First-principles data

| crystal | space group | theory | remark | result | measured |
|---|---|---|---|---|---|
| wurtzite ZnO | - | PET-OMAD-S (machine-learned potential) | without LO-TO splitting | highest optical phonon frequency at Γ 524 cm⁻¹ | highest zone-centre phonon = 551.7 cm⁻¹ (single crystal, 10 K, inelastic neutron scattering) |
| NiFeO(AsO4) | Imma | r2SCAN+U | - | current spin polarization along the optimal direction 0.0 %; maximum altermagnetic spin splitting 0.00 eV; mean altermagnetic spin-splitting energy ⟨ΔE⟩ 0.000 eV; altermagnetic (AM) stabilisation energy ΔE = min(E_non-AM) − min(E_AM) -11.1 meV per magnetic atom | - |
| Sc5Pd4Si6 | Immm | GGA-PBE | - | density 5.40 g/cm^3; energy above the convex hull of competing phases -53 meV per atom; crystal binding energy relative to isolated atoms 5.15 eV/atom; density of states at the Fermi energy 0.32 per eV per atom | - |
| KMnO2 | Pmmn | r2SCAN+U+rVV10 | - | largest atom-resolved magnetic moment 3.31 Bohr magnetons; net magnetization 0.00 T; E(lowest non-FM order) − E(FM) -56.6 meV per magnetic atom | - |
| Cd(IO3)2 | P2_1/c | r2SCAN+D4 | - | density 5.75 g/cm^3 | Cd(IO3)2 (phase not stated): density = 6.48 g/cm³ (298 K) |
| calcite CaCO3 | R-3c | GGA-PBEsol | - | lowest optical-branch frequency at the BZ center (negative for an imaginary mode) 98.33 cm⁻¹; direction-averaged lattice contribution to the thermal conductivity at room temperature 3.046 W/mK; basal-plane (⊥ c) lattice thermal conductivity at room temperature 3.041 W/mK; lattice contribution to the c-axis thermal conductivity at room temperature 3.057 W/mK; average lattice thermal conductivity of the isotopically pure crystal at room temperature 3.054 W/mK | thermal conductivity = 4.64 W/(m K) (calcite), thermal conductivity = 4.5 W/(m K) (calcite, in the basal plane, 300 K), thermal conductivity = 5.4 W/(m K) (calcite, along c, 300 K) |
| Na2Mn(CO3)2 | R-3 | r2SCAN+U | - | density 3.05 g/cm^3; energy above the convex hull of competing phases -3 meV per atom | - |
| WTeO6 | R32 | r²SCAN | - | density 6.97 g/cm^3; energy above the convex hull of competing phases 18 meV per atom; crystal binding energy relative to isolated atoms 5.01 eV/atom | - |